Simulation summary

Crystal; Symmetry; Case; Functional; Remark; Result; lab value
Mg2P2O7 (magnesium pyrophosphate); P21/c; fixed Fe2P2O7 cell; PBEsol; -; calculated E_gap 5.3 eV; -
PdNi4Ca2As3; P-4m2; -; r²SCAN; -; "width of the photon-energy range with hyperbolic dispersion 0.00 eV; ⟨ε2^inter⟩ (800–2500 nm) 24"; -
Au6Sr3Ge2Si; P-3m1; -; r²SCAN; -; Fermi-level DOS including spin-orbit effects 0.37 per eV per atom; -
CuAgSr2O4; P4/mmm; -; r²SCAN; -; "Cu–O nearest-neighbor distance 1.90 Å; Ag–O nearest-neighbor distance 2.17 Å; Sr–O nearest-neighbor distance 2.65 Å"; -
PNO; I212121; +2% biaxial strain in the (010) plane; r²SCAN; -; "lowest zone-center optical phonon frequency (negative if imaginary) 212.4 1/cm; average κL at 300 K 53.15 W m-1 K-1; direction-averaged lattice contribution to the thermal conductivity at 300 K with every element isotopically pure 53.21 W m-1 K-1"; -
AlCr4Ta; F-43m; -; r²SCAN; -; "average QTAIM atomic volume of Ta 15.9 Å3; average QTAIM atomic volume of Cr 13.2 Å3; average QTAIM atomic volume of Al 9.5 Å3"; -
WTaS4; P1; -; mBEEF; -; DOS near EF (about ±0.4 eV) 0.414 states/eV per atom; -
junction between LaScO3 and KNbO3 on NdScO3(001); -; -; a dielectric-dependent hybrid+SOC; this method failed a lab check: barrier for electrons; CBM of KNbO3 relative to LaScO3 -3.156 eV; -
CdMgGe2As4; I-4; electron transport; HSE06+SOC; -; "S at carrier concentration 1e+18 cm⁻³ and T = 600 K -271 μV/K; S at carrier concentration 1e+19 cm⁻³ and T = 600 K -114 μV/K; S at carrier concentration 1e+20 cm⁻³ and T = 600 K -102 μV/K"; -
MgBaTe2O7; Ama2; H interstitial (H_i), under the most favorable growth conditions for the defect; r2SCAN with HSE06 band edges; -; "ΔEf(q = +1) with the Fermi energy at the VBM -1.84 eV; ΔEf(q = -1) with the Fermi energy at the VBM 3.84 eV"; -
Cu2LaNaI6; R-3; -; HSE06; doubtful; electron band mass 1.19 m₀; -
C8H8N18O8; P-1; -; HSE06+D3; -; calculated E_gap 3.0 eV; -
L12 MnNi3; Pm-3m; -1% uniaxial strain along [001]; PBEsol; -; volume 11 Å³/atom; unstrained MnNi3 (Pm-3m): volume = 11.60 Å³/atom (diffraction)
Zn2GeF8; C2/m; at T = 300 K; r²SCAN; -; "κL,a 2.8 W m-1 K-1; lattice thermal conductivity κl in the b direction 4.0 W m-1 K-1; lattice thermal conductivity along [001] 2.9 W m-1 K-1"; -
Al2Ca3Ge2; Immm; -; r2SCAN+SOC; The undoped crystal's own electrons and holes change the coefficient by 10 μV/K or more up to 10²¹ per cm³ at 300 K, up to 10²¹ at 600 K and up to 10²¹ at 900 K, and the second set's often at heavier doping and lower temperature too. Those values, of which some even have their sign reversed, hang on the overlap, and on giving electrons and holes the same relaxation time. r2SCAN can close a real gap. HSE06 gives these bands no gap; "intrinsic c-axis conductivity per unit relaxation time (σc/τ) at T = 300 K 17 ×10¹⁸ per Ω m s; intrinsic c-axis conductivity per unit relaxation time (σc/τ) at T = 600 K 17 ×10¹⁸ per Ω m s; intrinsic c-axis conductivity per unit relaxation time (σc/τ) at T = 900 K 17 ×10¹⁸ per Ω m s"; -
LaWN3 (lanthanum tungsten nitride); Pm; -; PBEsol; -; heat of formation -1.1 eV per atom; -